Simulation summary

At the r2SCAN+rVV10 level, monoclinic Ca2P2S6 (No. 12) shows an electron mass (at 2° from a) of 0.52 m_e, an electron mass (along b) of 0.53 m_e and an electron mass (at 2° from the normal to the ab plane) of 12 m_e.
At the r²SCAN level, orthorhombic Mn3CoRh2As3 (No. 38) shows a log moment slope with log volume of 1.07 and a hydrostatic bulk modulus of 123 GPa.
At the r²SCAN level, NbCrMnAl (F-43m) shows a magnetisation of 0.63 T and a spin polarisation at Fermi level of -100 %.
According to r²SCAN, Zr4Ru5Sn (P4/mmm) has a colour CIELAB (L*) of 76, a colour CIELAB (a*) of 0.00, a colour CIELAB (b*) of -2 and a colour CIELAB (C*) of 2.
According to phonons alone in r2SCAN, at 300 K, Ca2Tb3Te6 (C2/m) has a mean free path of electrons at 300 K in r2SCAN of 10.9 nm.
According to r2SCAN+rVV10, Th3P4-type Nd3Te4 has a highest phonon frequency of 137 cm-1, a mean phonon frequency of 92 cm-1, a Debye temperature of the mean phonon frequency of 176 K, a widest phonon gap of 12 cm-1, a zero point energy of 17.1 meV/atom and an isochoric specific heat at 298 K of 0.182 J/(g K).
According to r2SCAN+rVV10, orthorhombic Sr2ZnBi2 (No. 57) has a field gradient Vzz (Zn) of 10.8 ×10²¹ V/m², a field gradient's asymmetry (Zn) of 0.19, a quadrupole coupling size (Zn) of 31.9 MHz and a highest NQR line (Zn) of 9.51 MHz.
At the r2SCAN with HSE06 band edges level, Al on Ti's site in Ba4Ti3O10 (Fmm2) (site 8c at 0 0.14 0.49) shows an emission width at 300 K (electron capture at charge 0) of 0.66 eV.
At the LDA level, a neutral As-on-Ga antisite (As_Ga) (site 3 of 7) in monoclinic ordered Ga0.875Al0.125As (No. 8) (48-atom supercell, referenced to the pure elements) (remark: doubtful: it includes the strain energy of another functional's geometry) shows a defect formation energy of 2.14 eV.
At the r²SCAN level, monoclinic ScTiW2C3 (No. 8) shows an interband ε2 (3 eV) of 14 and an interband ε2 (5 eV) of 11.
At the r²SCAN level, rhombohedral TlAgAl2Si2O8 (No. 146) shows a shear modulus of 26 GPa and a Young's modulus of 65 GPa.
According to TM, cubic Ne (No. 225) (P = 4.5 GPa) (remark: doubtful) has a hole mass (harmonic mean over directions) of 3.792 m_e.
According to r2SCAN+rVV10, amorphous 62.7SiO2·29.2ZnO·8.1La2O3 (remark: a learned potential made the glass) has a density of 3.771 g/cm³, a Young's modulus of 76.785 GPa, a mean coordination of the cations of 4.511, a mean bond length of 1.925 Å and a formation energy of -2.826 eV/atom.
According to r2SCAN with HSE06 band edges, a Sn vacancy defect (Vac_Sn) in cubic BaSnO3 has a transition level above valence band (+1/0) of 1.32 eV, a transition level below conduction band (+1/0) of 1.20 eV, a transition level above valence band (0/-3) of 1.49 eV and a transition level below conduction band (0/-3) of 1.02 eV.
According to r²SCAN, YRhIn5 (P4/mmm) has a bulk modulus of 79 GPa.
According to r²SCAN, hexagonal InNb6Te8 (No. 174) has a volume of 24.8 Å³ per atom.
According to PET-MAD-S 1.6 (machine-learned potential), monoclinic Si (No. 12) ((010) in-plane biaxial strain of +1.2%) has a volume of 21.4 Å³ per atom. Measurements on unstrained Si (Fd-3m) find a volume of 20.02 Å³/atom (300 K, diffraction).
According to r2SCAN+rVV10, monoclinic C7H6N2O5 (No. 9) has an electron density of states mass of 18 m_e, an effective density of conduction states at 300 K of 1.9e+21 per cm³, a distance to the next conduction band of 0.00 eV, a hole mass of 19 m_e, a hole density of states mass of 18 m_e and an effective density of valence states at 300 K of 2e+21 per cm³.
At the HSE06 + spin-orbit coupling level, AgBi2RhO6 (R3) shows a undoped carriers of each sign (600 K) of 9.9e+16 per cm³ and a undoped carriers of each sign (900 K) of 3e+18 per cm³.
According to r²SCAN, the 119Sn Mössbauer spectrum of LaCuSn2 (Cmcm) has a mean isomer shift against CaSnO3 or SnO2 of 1.89 mm/s.
At the r²SCAN level, orthorhombic BaSr2Ge (No. 63) shows an electrons per atom (filled shells, Ba 5p) of 6.0, a band centre from the Fermi level (filled shells, Ba 5p) of -14.52 eV, an electrons per atom (filled shells, Ge 4s) of 1.8, a band centre from the Fermi level (filled shells, Ge 4s) of -7.55 eV, an electrons per atom (filled shells, Ge 4p) of 4.4 and a band centre from the Fermi level (filled shells, Ge 4p) of -1.30 eV.
At the Boltzmann equation in the hybrid HSE06 level, tetragonal ZnCoAlO4 (No. 91) (temperature: 300) shows a mean lattice thermal conductivity at 300 K by the Boltzmann equation in HSE06 of 37.82 W/(m K), a lattice thermal conductivity in HSE06 at 300 K in the worst direction of 36.9 W/(m K), a ratio of the best direction's lattice thermal conductivity to the worst's at 300 K by the Boltzmann equation in HSE06 of 1.07, a mean width of the phonons, as a share of their frequency, at 300 K by the Boltzmann equation in HSE06 of 0.53 % and a share of the lattice thermal conductivity that is tunnelling between modes at 300 K by the Boltzmann equation in HSE06 of 1.31 %.
At the HSE06 level, LiBiO2 (Ibam) shows a calculated band gap of 3.41 eV.
According to r2SCAN+rVV10, AgI (F-43m) has a calculated least direct gap of 1.75 eV and a calculated band gap with spin-orbit coupling of 1.53 eV. Measurements on it find a band gap of 2.8 eV (zincblende).
According to r2SCAN+U, monoclinic Sr2Ti6O13 (No. 12) has a rms displacement at 298 K (Sr, a) of 0.108 Å, a rms displacement at 298 K (Sr, b) of 0.094 Å, a rms displacement at 298 K (Sr, c) of 0.142 Å, a rms displacement at 298 K (Ti, a) of 0.072 Å, a rms displacement at 298 K (Ti, b) of 0.062 Å and a rms displacement at 298 K (Ti, c) of 0.065 Å.
According to PET-OMat-S (machine-learned potential), InAl5Sb6 (P3m1) has an energy of formation of -0.13 eV per atom.
At the r2SCAN+rVV10 shifted to the HSE06 gap level, triclinic C15H18N2O2S (No. 2) shows a refractive index at 589 nm (at 27° from a) of 1.77, a refractive index at 589 nm (at 21° from b) of 1.83 and a refractive index at 589 nm (at 27° from c) of 1.90.
According to diffusion Monte Carlo on cohesion (with LDA's fixed nodes), SbAsTe3 (C2/m) has a cohesive energy by diffusion Monte Carlo of 2.58 eV per atom.
At the r2SCAN + spin-orbit coupling level, orthorhombic V5Cr (No. 65) shows a magnetic anisotropy constant of 0.056 MJ/m³, a magnetic anisotropy energy of 0.014 meV per magnetic atom and a spin magnetisation of 0.20 T.
At the r²SCAN level, tetragonal LaBiO2Te (No. 107) shows an energy of formation of -2.11 eV per atom.
At the r²SCAN level, triclinic Ti4N5(-311) surface (No. 2) shows a work function of 3.81 eV.
According to PET-OMat-S (machine-learned potential), orthorhombic HgCdSeTe (No. 42) has a transverse speed of sound in a polycrystal of 1.466 km/s and an elastic Debye temperature of 152.1 K.